Computed values

compound  space group  case  method  remark  result  experimental value
Ag5Na(10-10) slab  P6/mmm  -  r2SCAN meta-GGA  -  surface energy 0.74 J/m2  -
FeOCl-type titanium nitride bromide  -  v_Br defect, host decomposition products as atomic reservoirs  r2SCAN+rVV10 with HSE06 band edges  further charges may be stable  defect formation energy at mid-gap 0.57 eV  -
TiNiZnO4  P4_122  -  r2SCAN+U shifted to the HSE06 gap  -  RI at 589 nm (polarization ⊥ c) 2.19; refractive index n in the crystallographic c direction at λ = 589 nm 2.18  -
AuSm3O6  P-1  conduction-band electrons  HSE06 hybrid DFT  -  thermopower at 900 K for a doping level of 1e+18 cm⁻³ -724 uV/K; thermopower at 900 K for a doping level of 1e+19 cm⁻³ -526 uV/K; thermopower at 900 K for a doping level of 1e+20 cm⁻³ -328 uV/K; thermopower at 900 K for a doping level of 1e+21 cm⁻³ -131 uV/K  -
In3Ti10Sb3  P-62m  -  r2SCAN meta-GGA  -  ρ_calc 6.53 g/cm³; decomposition energy (negative if stable) 53 meV/atom; cohesion energy 4.22 eV per atom; density of states at the Fermi level 0.63 per eV per atom  -
Ba3GeO  Pnma  -  GW (G0W0 from r2SCAN)  -  calculated Eg 0.71 eV  band gap 0.58 eV (orthorhombic inverse perovskite, ceramic, 300 K, diffuse reflectance)
In3PAs2  Pm  Pm-ordered, unlike-pair fraction 44%  PET-OMat-S (machine-learned potential)  -  mean atomic volume 28.6 Å3/atom  -
Sr2RhIrIn4  Amm2  -  r2SCAN meta-GGA  -  bare Drude plasma energy 4.23 eV; lowest bare plasma energy over all polarisations 3.04 eV; lowest plasmon excitation energy 11.81 eV; −ε′/ε″ (633 nm) 0.33; solar absorptivity of the opaque material 42 %; T_vis of a 10 nm film 36 %  -